DFT results

Crystal, Symmetry, System, Functional, Remark, Result, observed
KTl₂UI₆, No. 146, -, r2SCAN+U, without LO-TO splitting, highest phonon wavenumber at q = 0 (without LO–TO splitting) 114 1/cm, -
In₂Se₅, No. 87, temperature: 600 K, r2SCAN+rVV10, -, frequency ω at which the normalized cumulative κ_L reaches 50% 32 1/cm; frequency ω at which the normalized cumulative κ_L reaches 90% 80 1/cm, -
In–O glass (40 at.% In and 60 at.% O), -, Mn at the In position, HSE, this method failed its lab check; a learned potential made the glass; often metastable, standard deviation of the (0/-1) charge transition level above the VBM across sites 0.23 eV, -
La₃AuGa₂, No. 123, -, r²SCAN, -, La 5d PDOS per atom integrated over occupied states 2.2; normalized first moment of the occupied La 5d projected density of states about E_F -2.05 eV; La 4f PDOS per atom integrated over occupied states 0.2; normalized first moment of the occupied La 4f projected density of states about E_F -1.32 eV; Au 5d PDOS per atom integrated over occupied states 9.6; normalized first moment of the occupied Au 5d projected density of states about E_F -4.75 eV, -
YMgScS₄, No. 74, temperature: 300 K, r²SCAN, -, median MFP of heat-carrying phonons 110 nm; κ-weighted median phonon speed 2.9 km s⁻¹; median lifetime of heat-carrying phonons 34 ps, -
HgCd3Te4, I-42m, holes, HSE06 + SOC, -, highest power factor normalised by the relaxation time at 300 K 5.4 ×10¹⁰ W/(m K² s); highest power factor normalised by the relaxation time at 600 K 15 ×10¹⁰ W/(m K² s); highest power factor normalised by the relaxation time at 900 K 29 ×10¹⁰ W/(m K² s), -
C₁₆H₂₂N₂O₂₀P₄Zn₃, No. 2, -, HSE, -, calculated E_g 4.3 eV, -
BaPd₄In₄, No. 87, -, r²SCAN, -, Ba 5d projected DOS at the Fermi level (states/eV per Ba atom) 0.31; Pd 4d projected DOS at the Fermi level (states/eV per Pd atom) 0.17; In 5s projected DOS at the Fermi level (states/eV per In atom) 0.093; In 5p projected DOS at the Fermi level (states/eV per In atom) 0.48, -
Ba3Al5, P63/mmc, -, r²SCAN, -, ρλ along the worst axis 41.9 ×10⁻¹⁶ Ω m², -
CsZn2(BO3)Cl2, R32, -, r²SCAN, -, mean on-site interatomic force constant (IFC) for Cs 29 N/m; mean on-site interatomic force constant (IFC) for Zn 179 N/m; mean on-site interatomic force constant (IFC) for B 628 N/m; mean on-site interatomic force constant (IFC) for O 351 N/m; mean on-site interatomic force constant (IFC) for Cl 56 N/m, -
In₄SnTe₇, No. 31, -, HSE, -, calculated direct gap E_g^dir 1.53 eV; calculated E_gap with SO coupling 1.43 eV; calculated lowest direct energy gap with spin–orbit effects 1.51 eV, -
"Si–N glass (58 at.% Si and 42 at.% N, ρ = 2.717 g/cm³)", -, -, r2SCAN+rVV10, a learned potential made the glass, harmonic phonon specific heat at 100 K 0.200 J/g·K; harmonic phonon specific heat at 150 K 0.361 J/g·K; harmonic phonon specific heat at 200 K 0.502 J/g·K; harmonic phonon specific heat at 250 K 0.617 J/g·K; harmonic phonon specific heat at 300 K 0.709 J/g·K; harmonic phonon specific heat at 400 K 0.840 J/g·K, -
C₈H₁₆Cl₂N₂OPtS, No. 2, -, r2SCAN+rVV10, -, energy offset between the first and second valence bands 0.07 eV, -
molybdenum trioxide-II, No. 11, -, GW (G₀W₀@r2SCAN), -, calculated direct gap E_g^dir 4.61 eV; quasi-particle pole strength at the valence band top 0.73; Z(CBM) 0.77; calculated E_gap with SO coupling 3.67 eV; calculated lowest direct energy gap with spin–orbit effects 4.61 eV, "MoO3 (orthorhombic alpha-MoO3, Pnma): smallest direct gap 3.2 eV (nanostructure, diffuse reflectance spectroscopy); MoO3 (orthorhombic layered, Pnma): band gap 3.0 eV"
Ba₃P₄, No. 43, "(110) slab, top layer P, then Ba", r2SCAN+rVV10, -, surface energy per unit area 0.7 J/m², -
V₄W₄Mo₃, No. 12, "(311) slab, top layer V₄W₄Mo₃, then V₄W₄Mo₃", r²SCAN, -, electron work function 4.8 eV, -
CsCrGeTe₃, No. 11, -, r2SCAN+rVV10 shifted to the HSE06 gap, -, refractive index at 589 nm for light polarized along b 2.95; RI at 589 nm (10° from the c axis) 3.18; n(589 nm) at 34° from the a axis 3.59, -
La₂GaSi₂, No. 127, -, GGA-PBEsol, -, lowest Γ-point phonon frequency excluding acoustic modes (imaginary reported as negative) 62.48 1/cm, -
bcc tantalum, -, "(111) biaxial strain, ε_∥ = -1.5%, ε_⊥ = 0", GGA-PBEsol, -, density of electronic states g(E) within roughly 0.2 eV on either side of the Fermi level 1.294 states/eV per atom; ⟨v_F⟩ 6.233 10⁵ m/s; unscreened plasma energy averaged over polarisation directions 9.414 eV; in-plane Drude plasma frequency 9.411 eV; Drude plasma frequency for light polarized along c 9.420 eV; orientation-averaged ρλ product 3.994 10⁻¹⁶ Ω m², "unstrained Ta (Im-3m): plasma energy 7.2 eV (295 K, Drude fit), plasma energy 6.2 eV"
CmCu₂P₂, No. 164, -, r²SCAN, -, "ε″ (interband, 3 eV) 10; ε″ (interband, 5 eV) 9.1", -
C₆H₈N₁₀, No. 14, -, r2SCAN+rVV10, -, electron effective mass along b 3.0 m0; electron mass in a direction 10° away from the perpendicular to the b–c plane 3.0 m0; effective mass m_n* for electrons 10° away from the c axis 8.8 m0, -
K₂Cd₂O₃, No. 14, -, r2SCAN + SOC, "The undoped crystal's own electrons and holes change the coefficient by 10 μV/K or more up to 10¹⁸ per cm³ at 900 K, and the second set's often at heavier doping and lower temperature too. Those values hang on the gap, and on giving electrons and holes the same relaxation time. r2SCAN usually makes a gap too narrow. HSE06 gives these bands a gap of 1.93 eV", largest principal value of the undoped σ/τ tensor at 600 K 0.00022 ×10¹⁸ per Ω m s; largest principal value of the undoped σ/τ tensor at 900 K 0.015 ×10¹⁸ per Ω m s; undoped σ/τ along the second-best conducting axis at 600 K 0.00021 ×10¹⁸ per Ω m s; undoped σ/τ along the second-best conducting axis at 900 K 0.014 ×10¹⁸ per Ω m s; undoped σ/τ along the least conducting axis at 600 K 0.00017 ×10¹⁸ per Ω m s; undoped σ/τ along the least conducting axis at 900 K 0.012 ×10¹⁸ per Ω m s, -
Na2PtH4, I4/mmm, -, r²SCAN, -, B_0 26 GPa, -
AgTa₃S₆, No. 193, -, r²SCAN, -, density of states at the Fermi energy 0.46 per eV per atom, -